Within r2SCAN+rVV10, HgTl2CsBr6 (No. 8) is found to have a plasma frequency of 2.32 eV, a root mean square (RMS) electron velocity on the Fermi surface of 6.53 ×10⁵ m/s, a product of resistivity and mean free path of 59.8 ×10⁻¹⁶ Ω m², a smallest intraband plasma frequency of 0.30 eV, a Drude plasma energy (maximum over directions) of 3.91 eV and a product of bulk resistivity and mean free path (ρ_0λ) along the optimal axis of 21.0 ×10⁻¹⁶ Ω m².
Within r2SCAN+rVV10, VLi2Cs2Te4 (No. 21) is found to have a volume magnetization μ_0M of 0.037 T and a spin polarisation P(E_F) of 100 %.
Within DFT (r2SCAN), AgScGe2 (No. 123) is found to have an ε″ (interband, 0.5 eV) of 72, an ε″ (interband, 0.75 eV) of 75, an ε″ (interband, 1 eV) of 40, an ε″ (interband, 1.25 eV) of 30, an ε″ (interband, 1.5 eV) of 24 and an ε″ (interband, 2 eV) of 21.
As measured, CuSr2O3 (Immm) has a band gap of 1.5 eV (single-chain cuprate). Within r2SCAN+U, CuSr2O3 (No. 71) is found to have a computed electronic band gap of 1.7 eV.
When unstrained Se (hexagonal-rhombohedral (grey, metallic), P3121) is measured, the density is 4.82 g/cm³. Se (No. 15) (+0.5% biaxial strain parallel to (001)) was studied in r2SCAN+D3(BJ), where its lattice constant a equals 20.41 Å, its b equals 10.32 Å, its lattice constant c equals 9.129 Å, its mass density equals 4.433 g/cm³, its average nearest-neighbor distance equals 2.347 Å and its shortest Se–neighbor distance in the first coordination shell equals 2.338 Å.
VTiBa2O6 (No. 139) was studied in r2SCAN+U, where its G-modulus equals 113 GPa, its elastic modulus (E) equals 276 GPa, its Poisson's ratio ν equals 0.22, its mass density equals 6.18 g/cm³, its bulk modulus equals 164 GPa and its universal anisotropy factor A_U equals 0.08.
Within DFT (r2SCAN), Al3FeSr (No. 221) is found to have an ε″ (interband, 0.5 eV) of 12, an ε″ (interband, 0.75 eV) of 9.0, an ε″ (interband, 1 eV) of 6.6, an ε″ (interband, 1.25 eV) of 6.1, an ε″ (interband, 1.5 eV) of 7.7 and an ε″ (interband, 2 eV) of 14.
Within DFT (r2SCAN), In20Ge21P12Se47 glass (at.%) (remark: a learned potential made the glass) is found to have a DC dielectric constant of 19.638.
Within HSE06+D3, SbAlBr6 (No. 12) is found to have an average first-shell bond length around the Br site of 2.374 Å.
La3PSe2 (C2/m) was studied in r2SCAN+rVV10, where its electric field gradient V_zz at P equals 0.25 ×10²¹ V/m² and its asymmetry parameter η of the P EFG tensor equals 0.01.
Experimentally, unstrained BN (cubic (zincblende), F-43m) has a refractive index of 2.117 (at 589 nm, 300 K). Experimentally, unstrained BN (hexagonal, P63/mmc) has an exciton binding energy of 130 meV. Within HSE06+BSE, r-BN (R3m) (+1% uniaxial strain along [11-20]) is found to have an E_B of the lowest-lying direct exciton of 0.826 eV, a lowest bright exciton energy of 5.139 eV and a BSE refractive index at 589 nm of 2.214.
the NbGa3/6H-SiC(000-1) interface was studied in DFT (r2SCAN), where its interface energy per unit area equals 1.54 J m⁻².